Computed values

Compound & Space group & System & Theory & Remark & Result & measured \\
\hline
Ce$_2$AgBr$_8$ & C2/m & - & r2SCAN+rVV10 & - & distance to the convex hull 17 meV per atom; cohesive energy 3.81 eV per atom; density of states at the Fermi level 0.91 per eV per atom; unenhanced Sommerfeld coefficient γ 23.5 mJ/(mol K²); volumetric mass density 5.22 g/cc & - \\
CsBeF$_3$ & Pnma & - & r2SCAN & - & constant-volume heat capacity at 50 K 37.0 J/(mol K); constant-volume heat capacity at 100 K 59.0 J/(mol K); constant-volume heat capacity at 200 K 83.5 J/(mol K); constant-volume heat capacity at 298 K 97.5 J/(mol K); constant-volume heat capacity at 600 K 115.0 J/(mol K); constant-volume heat capacity at 1000 K 121.0 J/(mol K) & - \\
KLuCu2Sb2 & P-3m1 & - & r2SCAN+rVV10 & - & distance to the convex hull 0.0 meV per atom; cohesive energy 3.83 eV per atom; density of states at the Fermi level 0.18 per eV per atom; unenhanced Sommerfeld coefficient γ 2.58 mJ/(mol K²); volumetric mass density 6.60 g/cc; heat of formation with spin-orbit effects included -0.599 eV per atom & - \\
CoRhAsO$_6$ & P$\bar{3}$1c & - & r2SCAN+U & - & phonon entropy at 50 K 5.4 J/(mol K); phonon entropy at 100 K 26.1 J/(mol K); phonon entropy at 200 K 84.6 J/(mol K); phonon entropy at 298 K 141.3 J/(mol K); phonon entropy at 600 K 271.8 J/(mol K); phonon entropy at 1000 K 379.8 J/(mol K) & - \\
YScIrO$_6$ & P$\bar{3}$1c & - & r2SCAN & - & constant-volume heat capacity at 50 K 25.2 J/(mol K); constant-volume heat capacity at 100 K 66.6 J/(mol K); constant-volume heat capacity at 200 K 134.1 J/(mol K); constant-volume heat capacity at 298 K 171.0 J/(mol K); constant-volume heat capacity at 600 K 207.9 J/(mol K); constant-volume heat capacity at 1000 K 217.8 J/(mol K) & - \\
Se$_{47}$Te$_{39}$Ge$_{14}$ glass & - & - & r2SCAN+rVV10 & a learned potential made the glass & vibrational contribution to the entropy at 300 K 5.47 k_B per atom; energy of zero-point motion 22.7 meV per atom & - \\
ZrO$_2$-BaO glass (38 mol% BaO, balance ZrO$_2$) & - & - & r2SCAN+rVV10 & a learned potential made the glass & vibrational contribution to the entropy at 300 K 2.84 k_B per atom; energy of zero-point motion 58.8 meV per atom & - \\
NbW$_4$Cr & P4/mmm & - & r2SCAN & - & distance to the convex hull 106 meV per atom; cohesive energy 6.90 eV per atom; density of states at the Fermi level 0.43 per eV per atom; unenhanced Sommerfeld coefficient γ 6.12 mJ/(mol K²); volumetric mass density 15.72 g/cc; heat of formation with spin-orbit effects included 0.073 eV per atom & - \\
FeAl$_2$Si & P6$_3$/mmc & - & PBEsol+DMFT & - & linear specific heat coefficient γ 3.640 mJ/(mol K²) & - \\
Fe$_5$Al$_6$Si$_2$ & I$\bar{4}$3m & double counting: fixed, bands: r2scan, kelvin: 600 & r2SCAN+DMFT at 600 K with a fixed double counting & - & proportion of states on the magnetic ions at the poorer edge of the DMFT band gap, defined as 0 if the gap is absent or set by a broad band 0.00 %; electronic heat capacity coefficient by DMFT 101 mJ/(mol K²) & - \\
LaRhSi$_3$ & I4mm & - & r2SCAN & - & distance to the convex hull 0.0 meV per atom; cohesive energy 5.54 eV per atom; density of states at the Fermi level 0.36 per eV per atom; unenhanced Sommerfeld coefficient γ 4.20 mJ/(mol K²); volumetric mass density 6.01 g/cc & Sommerfeld coefficient = 6.05 mJ/(mol K²) (at a low temperature, from the heat capacity, on a polycrystal) \\
Y3Co2Ga & P4/mmm & -1.5% biaxial strain in the (001) plane & PBEsol+DMFT & - & linear specific heat coefficient γ 26.160 mJ/(mol K²) & - \\